[r2SCAN meta-GGA] BaMnAs2 in Amm2, #38: largest atomic moment = 4.00 μB, magnetisation = 0.00 T, lead of parallel spins over the best other order = -426 meV per magnetic atom
[r2SCAN meta-GGA] BaCo2(AsO4)2 in R-3, #148 (remark: the magnetic order is undecided): largest atomic moment = 2.57 μB, magnetisation = 0.41 T, lead of parallel spins over the best other order = 0.0 meV per magnetic atom; vs experimental value: ordered moment 2.5 μB (single crystal, for Co, 1.8 K, VSM)
[r2SCAN+U] Cs3Co2Fe3O10 in C2, #5: largest atomic moment = 3.64 μB, magnetisation = 0.00 T, lead of parallel spins over the best other order = -542 meV per magnetic atom
[r2SCAN meta-GGA] gamma-TiAl (remark: the magnetic order is undecided): largest atomic moment = 0.41 μB, magnetisation = 0.00 T, size of the spin polarisation at Fermi level = 0.0 %, lead of parallel spins over the best other order = -2 meV per magnetic atom
[r2SCAN meta-GGA] Na3Zn2IrO6 in C2/m, #12 (remark: the magnetic order is undecided): largest atomic moment = 0.84 μB, magnetisation = 0.00 T, size of the spin polarisation at Fermi level = 0.0 %, lead of parallel spins over the best other order = -3 meV per magnetic atom
[r2SCAN meta-GGA] CuMn2O4 in Imma, #74: largest atomic moment = 3.29 μB, magnetisation = 0.00 T
[r2SCAN+U] MnO2 in P-3, #147 (remark: the magnetic order is undecided): largest atomic moment = 2.86 μB, magnetisation = 1.19 T, lead of parallel spins over the best other order = 0.3 meV per magnetic atom; vs experimental value: MnO2 (P42/mnm): ordered moment 2.34 μB (for Mn)
[r2SCAN+rVV10] FeAl4(PO4)5 in P-1, #2: largest atomic moment = 3.77 μB, magnetisation = 0.00 T, lead of parallel spins over the best other order = -16 meV per magnetic atom
[r2SCAN meta-GGA] RbAgCu2F6 in P4/nbm: largest atomic moment = 0.73 μB, magnetisation = 0.00 T, lead of parallel spins over the best other order = -53 meV per magnetic atom
[r2SCAN meta-GGA] Gd2ONH in P3m1, #156: largest atomic moment = 6.85 μB, magnetisation = 0.00 T, lead of parallel spins over the best other order = -4 meV per magnetic atom
[r2SCAN+rVV10] Rb2LiCuCl6 in Fm-3m: largest atomic moment = 0.81 μB, magnetisation = 0.00 T, lead of parallel spins over the best other order = -39 meV per magnetic atom
[r2SCAN+U] Ra2GdWO6 in P-6m2, #187 (remark: the magnetic order is undecided): largest atomic moment = 6.83 μB, magnetisation = 0.19 T, lead of parallel spins over the best other order = -2 meV per magnetic atom